{"compound": "TaCu2Zn3", "space_group": "P4/mmm", "method": "r2SCAN meta-GGA", "formation energy from the elements [eV/atom]": -0.09}
{"compound": "Na2CdF4", "space_group": "Fd-3m", "system": "gap: G0W0", "method": "the Bethe-Salpeter equation (on r2SCAN's bands)", "BSE binding energy of the lowest singlet exciton [eV]": 1.953, "first bright exciton energy above S1 [meV]": 0.000, "offset above S1 of the lowest singlet exciton that is not optically dark [meV]": 0.000, "first bright exciton's total oscillator strength [per nm³]": 3.06, "oscillator strength of the first bright exciton along its strongest polarization direction [per nm³]": 3.1, "energy of the lowest singlet exciton relative to the lowest triplet [meV]": 517.3}
{"compound": "Fr4ZnAs2", "space_group": "R-3m", "method": "HSE06 hybrid DFT", "minimum optical phonon frequency ω_min at the Γ point (imaginary modes negative) [1/cm]": 23.56}
{"compound": "Cs2AuF4", "space_group": "P4/mmm", "method": "r2SCAN meta-GGA", "E_hull [meV/atom]": 39, "cohesive energy (E_coh) [eV/atom]": 3.36, "density ρ [g/cm^3]": 5.03, "formation energy with SOC [eV/atom]": -2.175}
{"compound": "K3NaCe3S8", "space_group": "R-3m", "method": "r2SCAN+rVV10", "minimum cerium–sulfur bond distance d_min [angstrom]": 2.70, "minimum sodium–sulfur bond distance d_min [angstrom]": 2.88, "minimum potassium–sulfur bond distance d_min [angstrom]": 3.16}
{"compound": "Sr2Rh3Sn", "space_group": "R-3m", "method": "r2SCAN meta-GGA", "absorption cross section per particle volume (C_abs/V) for a small sphere immersed in water, 400 to 700 nm [μm²/μm³]": 24, "absorption cross section per particle volume (C_abs/V) for a small sphere immersed in water, 700 to 1350 nm [μm²/μm³]": 5.4}
{"compound": "Ga3Al2N4Sb", "space_group": "R3m", "method": "r2SCAN meta-GGA", "formation energy from the elements [eV/atom]": -0.78}
{"compound": "AgAlGeO4", "space_group": "I-4", "system": "+2.4% equibiaxial strain in (001)", "method": "r2SCAN meta-GGA", "effective mass of electrons [m_e]": 0.47}
{"compound": "Hg2Zn2S3Se", "space_group": "R3m", "method": "PET-OMAD-S (machine-learned potential)", "minimum optical phonon frequency ω_min at the Γ point (imaginary modes negative) [1/cm]": 21.36, "orientation-averaged phonon thermal conductivity at 300 K [W m⁻¹ K⁻¹]": 1.269, "in-plane (⊥ c) lattice thermal conductivity at 300 K [W m⁻¹ K⁻¹]": 1.645, "lattice contribution to the c-axis thermal conductivity at 300 K [W m⁻¹ K⁻¹]": 0.518, "directionally averaged lattice thermal conductivity at 300 K without isotope scattering [W m⁻¹ K⁻¹]": 1.290}
{"compound": "Ba2Sr2Sb2S", "space_group": "I4/mmm", "method": "r2SCAN+rVV10", "Sr quadrupolar coupling constant CQ (absolute value) [MHz]": 85.5, "highest Sr NQR frequency [MHz]": 14.2, "principal EFG component Vzz at the Sb site [×10²¹ V/m²]": -9.53, "EFG asymmetry (Sb)": 0.00, "Sb quadrupolar coupling constant CQ (absolute value) [MHz]": 125, "highest Sb NQR frequency [MHz]": 37.5}
{"compound": "Ni3Ir2Cu", "space_group": "Fddd", "method": "r2SCAN meta-GGA", "cell volume per atom [Å³ per atom]": 12.1}
{"compound": "2L-MoSe2", "method": "r2SCAN+rVV10", "remark": "this method failed a lab check: work of separation", "reversible work of separation per unit interface area [J/m2]": 0.353}
{"compound": "Ag2PSe3", "space_group": "P2_12_12_1", "system": "chlorine dopant on a selenium site, Wyckoff position 4a at (0.24, 0.2, 0.79), chemical potentials most favourable to the defect", "method": "r2SCAN with HSE06 band edges", "remark": "further charges may be stable", "formation energy (EF = Eg/2) [eV]": 0.82}
{"compound": "La2Mo3O12", "space_group": "P-42_1m", "method": "r2SCAN meta-GGA", "mean net atomic charge of La from Bader analysis [e]": 2.32, "mean net atomic charge of Mo from Bader analysis [e]": 2.74, "mean net atomic charge of O from Bader analysis [e]": -1.07}
{"compound": "ZrNiSi", "space_group": "Imma", "method": "rev-vdW-DF2", "DOS within ~0.2 eV of EF [states/eV per atom]": 0.950}
{"compound": "HfTa2Ge2", "space_group": "P4/mbm", "system": "uniaxial strain ε = +1% along [110]", "method": "r2SCAN+SOC", "calculated band gap Eg [eV]": 0.00}
{"compound": "Sc4S3(201) surface", "space_group": "Cmmm", "system": "Sc4S3 termination above Sc4S3", "method": "r2SCAN meta-GGA", "E_vac − EF [eV]": 2.86}
{"compound": "SrNiTeO6", "space_group": "P312", "method": "r2SCAN+U+rVV10", "calculated band gap Eg [eV]": 1.95}
{"compound": "La7OsBr12", "space_group": "R-3", "method": "r2SCAN+rVV10 shifted to the HSE06 gap", "calculated absorption onset relative to the band gap [eV]": 0.03, "direct absorption coefficient at 589 nm [per μm]": 10, "ideal solar conversion efficiency of a 0.5 micron thick PV cell without phonon-assisted absorption [%]": 9.1}
{"compound": "RhIrPt14", "space_group": "Amm2", "method": "r2SCAN meta-GGA", "principal EFG component Vzz at the Rh site [×10²¹ V/m²]": -1.38}
{"compound": "Pt3IrO8", "space_group": "P6_3mc", "method": "r2SCAN meta-GGA", "E_hull [meV/atom]": 120, "cohesive energy (E_coh) [eV/atom]": 4.49, "density ρ [g/cm^3]": 10.47, "formation energy with SOC [eV/atom]": -0.615, "cohesive energy including spin-orbit coupling [eV/atom]": 4.33}
{"compound": "TiPd3In", "space_group": "C2/c", "method": "r2SCAN meta-GGA", "unscreened Drude plasma energy [eV]": 2.71, "minimum unscreened plasma energy over polarizations [eV]": 2.06, "energy of the lowest plasmon mode [eV]": 10.50, "opaque-surface solar absorptance α_sol [%]": 42, "visible light transmission (VLT) through a 10 nm film [%]": 21, "hyperbolic bandwidth [eV]": 0.00}
{"compound": "skutterudite EuRu4Sb12", "method": "r2SCAN+D3", "net spin moment [μ_B/atom]": 0.38, "experiment": "saturation moment per atom = 0.4294 μB (1.8 K, magnetisation)"}
{"compound": "BaSm2Sc2O7", "space_group": "P4_2/mnm", "method": "r2SCAN meta-GGA", "C11 [GPa]": 251, "C12 [GPa]": 88.8, "C13 [GPa]": 105, "C33 [GPa]": 240, "C44 [GPa]": 81.8, "C66 [GPa]": 82.5}
{"compound": "Mg2ZnAs2", "space_group": "P3m1", "method": "r2SCAN meta-GGA", "median optical excitation energy [eV]": 4.047}
{"compound": "Be2STe", "space_group": "I-42d", "system": "+2.4% equibiaxial strain in (001)", "method": "r2SCAN meta-GGA", "remark": "without LO-TO splitting", "highest Γ-point phonon frequency [1/cm]": 568}
{"compound": "Ba6AuN3", "space_group": "P21/m", "method": "r2SCAN+rVV10", "μ_Au [μ_B]": 0.04}
{"compound": "RbK4CuAs2", "space_group": "R-3m", "method": "DFT (PBEsol)", "formation energy from the elements [eV/atom]": -0.32}
{"compound": "Ti", "space_group": "P6/mmm", "system": "-1.5% uniaxial strain along [0001]", "method": "PET-MAD-S 1.6 (machine-learned potential)", "minimum optical phonon frequency ω_min at the Γ point (imaginary modes negative) [1/cm]": 156.0}
{"compound": "AsO2", "space_group": "P21/m", "method": "r2SCAN + spin-orbit coupling", "valence-band spin-splitting energy [meV]": 0.00, "VB spin-splitting coefficient α [eV Å]": 0.00, "spin-splitting energy ΔE (CB) [meV]": 0.00, "spin-splitting parameter α of the conduction band [eV Å]": 0.00}
{"compound": "LuAu4", "space_group": "I4/m", "method": "r2SCAN meta-GGA", "interband ε2 at 3 eV": 11, "interband ε2 at 5 eV": 7.1}
{"compound": "Ba2PtIn", "space_group": "Amm2", "method": "r2SCAN meta-GGA", "mean net atomic charge of Ba from Bader analysis [e]": 1.13, "mean net atomic charge of Pt from Bader analysis [e]": -1.62, "mean net atomic charge of In from Bader analysis [e]": -0.64}